Simulation summary

Crystal & Space group & Theory & Remark & Result & measured \\
\hline
rock-salt potassium bromide & - & r2SCAN+rVV10 & - & longitudinal sound speed 3.26 km/s; transverse acoustic velocity 1.81 km/s; θ_Debye 174 K & longitudinal speed of sound 3.08 km/s (at 298 K), transverse speed of sound 1.696 km/s (rock salt, single crystal, 300 K, Hill average of single-crystal constants, ultrasonic pulse), Debye temperature 177 K (representative value) \\
In₃Ru & #136 & BEEF-vdW & - & longitudinal sound speed 4.17 km/s; transverse acoustic velocity 2.41 km/s; θ_Debye 276 K & Debye temperature 258 K (single crystal, calorimetric, specific heat) \\
C40 vanadium disilicide & - & LDA & - & longitudinal sound speed 9.18 km/s; transverse acoustic velocity 5.75 km/s; θ_Debye 819 K & longitudinal speed of sound 8.757 km/s (ultrasonic), transverse speed of sound 5.535 km/s (ultrasonic), Debye temperature 660 K (calorimetric, low-temperature specific heat) \\
a-Si₀.₆Na₀.₃₃B₀.₀₇Ox & - & r2SCAN+rVV10 & a learned potential made the glass & longitudinal speed of sound 4.99 km/s; S-wave velocity 2.92 km/s & - \\
amorphous Si50B21La17Sr12 oxide & - & r2SCAN+rVV10 & a learned potential made the glass & longitudinal speed of sound 4.78 km/s; S-wave velocity 2.68 km/s & - \\